DFT results

compound; symmetry; system; method; remark; result; observed
AgK2Sb; Cmcm; positive charge carriers (holes); r2SCAN with spin–orbit coupling; The undoped crystal's own electrons and holes change the coefficient by 10 μV/K or more up to 10¹⁸ per cm³ at 900 K, and the second set's often at heavier doping and lower temperature too. Those values hang on the gap, and on giving electrons and holes the same relaxation time. r2SCAN usually makes a gap too narrow. HSE06 gives these bands a gap of 1.67 eV; "S (900 K, doping 1e+18 cm⁻³) 795 μV K⁻¹; S (900 K, doping 1e+19 cm⁻³) 608 μV K⁻¹; S (900 K, doping 1e+20 cm⁻³) 410 μV K⁻¹; S (900 K, doping 1e+21 cm⁻³) 218 μV K⁻¹"; -
GeSiS4; I-4; substitutional Dy impurity at the Ge site; hybrid DFT (HSE06); 4f levels left out; "E(-/3+) - E_VBM 0.99 eV; E_CBM - E(-/3+) 2.58 eV"; -
NiLaAs2; I-4m2; -; DFT (r2SCAN); -; "principal component of the electric field gradient at the lanthanum site 0.56 ×10²¹ V/m²; EFG asymmetry parameter η at the La site 0.00; size of the La NMR quadrupolar coupling CQ 2.80 MHz; max. NQR freq. (La) 0.599 MHz; principal component of the electric field gradient at the nickel site 1.15 ×10²¹ V/m²; EFG asymmetry parameter η at the Ni site 0.00"; -
M'-type TaYO4; -; positive charge carriers (holes); r2SCAN with spin–orbit coupling; -; "S (900 K, doping 1e+18 cm⁻³) 815 μV K⁻¹; S (900 K, doping 1e+19 cm⁻³) 616 μV K⁻¹; S (900 K, doping 1e+20 cm⁻³) 420 μV K⁻¹; S (900 K, doping 1e+21 cm⁻³) 237 μV K⁻¹"; -
NbRbO3; P4mm; -; DFT (r2SCAN); -; "shear modulus μ 32 GPa; elastic modulus 83 GPa"; -
OsOF4; P2_1/c; -; r2SCAN+rVV10 shifted to the HSE06 gap; -; "refractive index (589 nm, 3° from c) 1.79; refractive index n along [010] at λ = 589 nm 1.83; index of refraction at 589 nm approximately perpendicular to the bc-plane 2.15"; -
Ir(111) in contact with ZrO2-terminated BaZrO3(001); -; -; r2SCAN+rVV10; this method failed a lab check: a work of adhesion's change between two substrates; "ideal work of separation (W_sep) 1.32 J/m²; metal–substrate work of adhesion Wa (not exceeding 2σ_metal) 1.32 J/m²; wetting angle 123 °"; -
type-II clathrate Ge; -; (100) face, terminated by 2 Ge over 4 Ge, from the bulk band edges; hybrid DFT (HSE06); -; surface ionization potential (IP) 5.65 eV; Ge (phase not stated): surface ionisation energy = 4.8 eV (photothreshold)
2H-AlP; -; -; DFT (r2SCAN); -; "principal component of the electric field gradient at the aluminum site 0.10 ×10²¹ V/m²; EFG asymmetry parameter η at the Al site 0.00; size of the Al NMR quadrupolar coupling CQ 0.353 MHz; max. NQR freq. (Al) 0.106 MHz; principal component of the electric field gradient at the phosphorus site 0.31 ×10²¹ V/m²; EFG asymmetry parameter η at the P site 0.00"; -
FeLa2RaS5; I4/mcm; -; r2SCAN shifted to the HSE06 gap; -; "direct absorption onset at α = 10 μm⁻¹ 1.58 eV; limiting efficiency of a 0.5-micrometre-thick solar cell based on the direct absorption spectrum 27.3 %"; -
amorphous Si–Al–O–N (31.6 at.% Si, 10.5 at.% Al, 15.6 at.% O and 42.2 at.% N); -; -; r2SCAN+rVV10; a learned potential made the glass; "high-frequency dielectric constant 3.66; total static dielectric constant 8.46"; -
BaHg2; Imma; -; DFT-PBEsol; -; density of states within about 0.2 eV of the Fermi energy 0.602 states/eV per atom; -
MgTe2O5; Pbcn; conduction electrons; r2SCAN with spin–orbit coupling; -; "S (600 K, doping 1e+18 cm⁻³) -655 μV K⁻¹; S (600 K, doping 1e+19 cm⁻³) -458 μV K⁻¹; S (600 K, doping 1e+20 cm⁻³) -266 μV K⁻¹; S (600 K, doping 1e+21 cm⁻³) -103 μV K⁻¹"; -
SnGeO4; I4_1md; conduction electrons; r2SCAN with spin–orbit coupling; -; "S (600 K, doping 1e+18 cm⁻³) -398 μV K⁻¹; S (600 K, doping 1e+19 cm⁻³) -209 μV K⁻¹; S (600 K, doping 1e+20 cm⁻³) -68 μV K⁻¹"; -
UH2I2Cl2; C2/m; -; r2SCAN+rVV10; -; "principal component of the electric field gradient at the hydrogen site 3.22 ×10²¹ V/m²; EFG asymmetry parameter η at the H site 0.01; size of the H NMR quadrupolar coupling CQ 0.222 MHz; max. NQR freq. (H) 0.167 MHz; principal component of the electric field gradient at the iodine site -21.5 ×10²¹ V/m²; EFG asymmetry parameter η at the I site 0.12"; -
Sc2O3; R-3c; at 600 K; DFT (r2SCAN); -; "frequency ω at which the normalized cumulative κL reaches 50% 101 cm-1; frequency ω at which the normalized cumulative κL reaches 90% 288 cm-1"; -
AlNiY; P-62m; -; HSE06+D3; -; "unit-cell parameter a 6.855 Å; lattice parameter c 3.809 Å"; a = 7.039 Å (single crystal, single-crystal X-ray diffraction)
Immm RbO(011) grown on Fm-3m TmN(100); -; -; r2SCAN+rVV10; -; "separation work 0.26 J/m²; smallest cross-interface atomic separation 3.47 Å; dipole-induced potential shift at the interface -1.12 eV"; -
NiCuP2O7; C2; -; r2SCAN+U; -; "principal component of the electric field gradient at the copper site -21.7 ×10²¹ V/m²; EFG asymmetry parameter η at the Cu site 0.04; size of the Cu NMR quadrupolar coupling CQ 115 MHz; max. NQR freq. (Cu) 57.6 MHz; principal component of the electric field gradient at the nickel site 7.66 ×10²¹ V/m²; EFG asymmetry parameter η at the Ni site 0.10"; -
VMo; Fd-3m; (111) surface, 10.5 Å film; mBEEF; -; density of states within about 0.2 eV of the Fermi energy 0.969 states/eV per atom; -
AlZr3N; Cmcm; +3% uniaxial strain along [010]; r2SCAN+rVV10; -; "density of states within about 0.2 eV of the Fermi energy 0.551 states/eV per atom; strain-induced change in total energy 8.055 meV/atom; stress along the uniaxial loading direction (positive for tension) 4.769 GPa"; -
C12H25NO13; P1; -; r2SCAN+rVV10; -; "n-type DOS effective mass 17 m_0; conduction band effective density of states Nc at 300 K 1.8e+21 cm⁻³; energy separation between the two lowest conduction bands 0.86 eV; valence-band hole effective mass 7.8 m_0; density of states effective mass of holes 6.9 m_0; effective density of states at the valence band edge at 300 K 4.6e+20 cm⁻³"; -
BPF6; Pmmn; -; r2SCAN+rVV10; -; E_f -2.68 eV atom⁻¹; -
NbCu3Te2Se2; Cmm2; -; r2SCAN+rVV10; -; "energy above hull (E_hull) 2 meV/atom; crystal binding energy relative to isolated atoms 4.15 eV atom⁻¹; mass density 6.05 g cm⁻³; heat of formation with spin-orbit effects included -0.447 eV atom⁻¹"; -
Sr2Pd5Sb2; P4/mmm; -; DFT (r2SCAN); -; "bare Drude plasma energy 4.68 eV; minimum unscreened plasma energy over polarizations 4.58 eV; lowest bulk plasmon energy 11.33 eV; total solar absorptance of an opaque surface 46 %; visible light transmission (VLT) through a 10 nm film 33 %; width of the hyperbolic region 0.00 eV"; -
MoDy2O6; C2/c; -; DFT (r2SCAN); -; "n(Dy 5d) per atom summed over filled states 1.2; barycentre of the filled part of the Dy 5d band referenced to the valence band edge Ev -2.98 eV; n(Mo 4d) per atom summed over filled states 3.3; barycentre of the filled part of the Mo 4d band referenced to the valence band edge Ev -5.10 eV; n(O 2p) per atom summed over filled states 4.8; barycentre of the filled part of the O 2p band referenced to the valence band edge Ev -2.76 eV"; -
Sn2Cu2Pd; P-6m2; -; DFT (LDA); -; density of states within about 0.4 eV of the Fermi energy 0.320 states/eV per atom; -
Sn2Ca3Sr; Pmc2_1; -; DFT (r2SCAN); -; "high-frequency dielectric constant 13.6; phonon contribution to the static permittivity 10.5; index of refraction 3.69; birefringence 0.129; sub-bandgap reflectance 0.328; clamped-ion polarisability 38.8 Å³ per formula unit"; -
K2Cu5(OH)4Cl8·2H2O; Pc; -; r2SCAN shifted to the HSE06 gap; -; "refractive index n along [010] at λ = 589 nm 1.74; refractive index (589 nm, 36° from c) 1.80; RI at 589 nm (vibration direction 38° from a) 1.87"; -
AlIn3P2Sb2; Cmm2; -; rev-vdW-DF2; doubtful: it includes the strain energy of another functional's geometry; E_f -0.14 eV atom⁻¹; -
AlGaMgS4; Imma; -; DFT (r2SCAN); -; highest polar LO phonon frequency 455 cm-1; -
In3Sr; P6_3/mmc; -; DFT (r2SCAN); -; "lattice vibrational free energy at 50 K 13 meV/atom; lattice vibrational free energy at 100 K 4 meV/atom; lattice vibrational free energy at 200 K -31 meV/atom; lattice vibrational free energy at 298 K -77 meV/atom; lattice vibrational free energy at 600 K -265 meV/atom; lattice vibrational free energy at 1000 K -573 meV/atom"; -